Q: What does r2SCAN+U+rVV10 give for Rb3MnBr7 (space group P4/mbm)?
A: The energy above hull (E_hull) is 76 meV/atom and the density ρ is 3.94 g/cm3.

Q: What does r2SCAN meta-GGA give for PrCo2B2C (space group I4/mmm)?
A: The elastic stiffness C11 is 283 GPa, the elastic stiffness C12 is 139 GPa, the elastic stiffness C13 is 105 GPa, the elastic stiffness C33 is 273 GPa, the elastic stiffness C44 is 66.9 GPa and the elastic stiffness C66 is 147 GPa.

Task: estimate the r2SCAN with HSE06 band edges result for Se on a lattice site in cubic diamond (carbon).
Answer: (+2/+1) CTL above the VBM 2.85 eV, (+2/+1) CTL below the CBM 2.45 eV, (+1/0) CTL above the VBM 3.92 eV, donor ionization energy (+1/0) 1.38 eV, acceptor ionization energy (0/-1) 4.99 eV and (0/-1) CTL below the CBM 0.31 eV

Task: estimate the r2SCAN + spin-orbit coupling result for CB electrons in ordered Mg2.5Zn0.5N2 (space group Pmmn).
Answer: thermopower at 600 K for a doping level of 1e+18 cm⁻³ -371 μV K⁻¹, thermopower at 600 K for a doping level of 1e+19 cm⁻³ -185 μV K⁻¹ and thermopower at 600 K for a doping level of 1e+20 cm⁻³ -59 μV K⁻¹

Task: estimate the HSE06 hybrid DFT result for Gd2Na2Cs4H3F9 (space group Pm-3m).
Answer: calculated smallest valence-to-conduction band separation at the same k-point 4.52 eV

Task: estimate the r2SCAN+U result for TlFeO4C (space group Pnma).
Answer: ΔE_f -1.5 eV per atom

Q: What does r2SCAN meta-GGA give for ordered K0.25Na0.75F (space group Cmmm)?
A: The c-axis electron effective mass is 0.57 m0, the electron effective mass along b is 0.57 m0 and the electron effective mass along a is 0.58 m0.

Q: What does r2SCAN meta-GGA give for CuK4RbO2S (space group P4/mmm) (remark: doubtful)?
A: The hole effective mass (harmonic mean over directions) is 3.634 m0.

Q: What does r2SCAN meta-GGA give for Sc8Ni2In (space group C2/m)?
A: The ΔE_f is -0.3 eV per atom.

Q: What does r2SCAN+rVV10 give for TiO2(112) [I41/amd] covered by Cs(100)?
A: The minimum atom–atom distance between film and substrate is 2.76 Å and the interface dipole is -3.26 eV.

Task: estimate the r2SCAN meta-GGA result for Ca2Ni2Ge2N (space group C2/m).
Answer: ratio of absorption cross-section to particle volume for a small sphere suspended in water at wavelengths of 400 to 700 nm 23 μm²/μm³ and ratio of absorption cross-section to particle volume for a small sphere suspended in water at wavelengths of 700 to 1350 nm 6.9 μm²/μm³

Q: What does r2SCAN meta-GGA give for MnTiGe (space group P-62m)?
A: The mean formation energy of a set of vacancies is 1.59 eV.

Task: estimate the r2SCAN+rVV10 result for Tl3AtF2 (space group P21/m).
Answer: mean Tl Bader volume 29.4 Å3, mean At Bader volume 48.9 Å3 and mean F Bader volume 14.7 Å3

Q: What does r2SCAN meta-GGA give for WCaSr2O6 (space group P21/c)?
A: The r2SCAN band gap before spin-orbit correction is 3.59 eV.
When it is measured, the band gap is 3.51 eV (double perovskite, powder, optical gap quoted from earlier work).

Q: What does r2SCAN+U give for NiY2SrO5 (space group Pbcm)?
A: The ΔE_f is -3.0 eV per atom.

Task: estimate the r2SCAN+rVV10 with HSE06 band edges result for Cd(0001) on SnO2(100) (remark: this method failed a lab check: a barrier's change between two metals on one substrate).
Answer: barrier height Φ_Bn -0.461 eV and barrier height Φ_Bp 3.31 eV